Computed values

cotunnite-type SnCl2
functional: r2SCAN+rVV10
lowest zone-center optical phonon frequency: 17 cm-1
frequency of the highest optical mode at the Γ point (LO–TO splitting included): 260 cm-1

Ag1 Hf2 (space group I4/mmm)
functional: isotropic Eliashberg theory in r2SCAN
superconducting transition temperature from isotropic Eliashberg theory: 0.0 K

Co2I3Cl (space group I41/acd)
functional: r2SCAN+rVV10
mass density: 4.28 g/cm3
formation energy ΔE_cp relative to the most competing phases: 39 meV atom⁻¹
cohesive energy: 3.03 eV atom⁻¹

F1 Rb3 Te1 (space group Pm-3m)
functional: DFT (r2SCAN)
computed Kane energy parameter of the lowest vertical band-to-band transition: 6.15 eV

As1 Li3 (space group P6_3/mmc), +3% [0001] uniaxial strain
functional: DFT-PBEsol
remark: without LO-TO splitting
highest phonon wavenumber at q = 0 (without LO–TO splitting): 440 cm-1

RbCaAlF6 (space group Imma)
functional: DFT (r2SCAN)
computed minimum vertical gap between the valence and conduction bands: 7.86 eV

Cu3 Li1 O2 (space group Pccm)
functional: hybrid DFT (HSE06)
computed band gap: 2.25 eV

C4 Y1 (space group Pbam)
functional: DFT-PBE
mass density: 4.44 g/cm3
cohesive energy: 7.00 eV atom⁻¹
density of states at the Fermi level: 0.21 per eV per atom

Ca1 Ge1 Li2 O4 (space group I-42m)
functional: DFT-PBEsol
arithmetic mean of the Voigt and Reuss shear moduli: 47.30 GPa
E_VRH: 120.5 GPa
elastic stiffness c11: 217.2 GPa
elastic stiffness c12: 50.98 GPa
elastic stiffness c13: 64.92 GPa

rock-salt RbI (space group Fm-3m)
functional: DFT-PBE
remark: without LO-TO splitting
highest phonon wavenumber at q = 0 (without LO–TO splitting): 65 cm-1
observed: RbI (Fm-3m): highest zone-centre phonon = 76 cm⁻¹ (film, far-infrared transmission)

Si1 Sr1 (space group Cmcm)
functional: DFT-PBEsol
ρ(300 K): 38.4 μΩ·cm

Ga2 Mg1 S4 (space group I-4)
functional: hybrid DFT (HSE06)
computed minimum vertical gap between the valence and conduction bands: 3.91 eV

Li7 Zn1 (space group P-6m2)
functional: PET-OMAD-S (machine-learned potential)
compression modulus: 17 GPa

C1 O1 Th1 (space group C2/m)
functional: DFT-PBE
mass density: 9.32 g/cm3
formation energy ΔE_cp relative to the most competing phases: 102 meV atom⁻¹
cohesive energy: 7.72 eV atom⁻¹
density of states at the Fermi level: 0.28 per eV per atom

arsenopyrite-type RuSbTe (space group P2_1/c)
functional: r2SCAN, averaged at 300 K
average hole effective mass: 0.98 m₀

Fe3Ir4Al (space group P-3m1)
functional: DFT (r2SCAN)
ΔH_f: -0.41 eV atom⁻¹

Ag3 In1 (space group P-3m1)
functional: DFT-PBE
D(E) averaged from about 0.2 eV below to about 0.2 eV above E_F: 0.298 states/eV per atom
Fermi velocity averaged over the Fermi surface: 10.75 10⁵ m/s

Zr3ON3Br (space group Cmcm)
functional: DFT (r2SCAN)
total magnetic moment per atom: 0.00 Bohr magnetons per atom

orthorhombic NiGe (space group Pnma), (001) surface, 5.7 Å film
functional: DFT-PBE
vacuum work function: 4.30 eV

alpha-PbO2 (space group Pbcn)
functional: DFT (r2SCAN)
mass density: 9.66 g/cm3
formation energy ΔE_cp relative to the most competing phases: -44 meV atom⁻¹
cohesive energy: 3.80 eV atom⁻¹
density of states at the Fermi level: 0.02 per eV per atom
observed: density = 9.8 g/cm³ (α (columbite), X-ray); PbO2 (P42/mnm): cohesive energy = 970.7 kJ/mol (298.15 K, atomisation enthalpy at 298 K)

Cs1 Cu1 K2 O2 (space group P4_2/m)
functional: hybrid DFT (HSE06)
computed minimum vertical gap between the valence and conduction bands: 3.05 eV

Lu2 Mg1 Sn2 (space group I4/mmm)
functional: DFT (r2SCAN)
ΔH_f: -0.52 eV atom⁻¹

cubic LiI
functional: DFT-PBEsol
arithmetic mean of the Voigt and Reuss shear moduli: 15.15 GPa
E_VRH: 37.20 GPa
elastic stiffness c11: 42.88 GPa
elastic stiffness c12: 12.70 GPa
elastic stiffness c44: 15.19 GPa
observed: shear modulus = 10.89 GPa (NaCl structure, polycrystal, 298 K, Voigt-Reuss-Hill average of single-crystal constants, from single-crystal elastic constants), Young's modulus = 27.45 GPa (NaCl structure, polycrystal, 298 K, Voigt-Reuss-Hill average of single-crystal constants, from single-crystal elastic constants), C11 = 28.5 GPa (NaCl type, 298 K, adiabatic), C12 = 14 GPa (rock salt, single crystal), C44 = 13.5 GPa (single crystal, 298 K)

ThPb (space group Fm-3m)
functional: PBEsol with the coupling to phonons
γ: 1.63 mJ/(mol K²)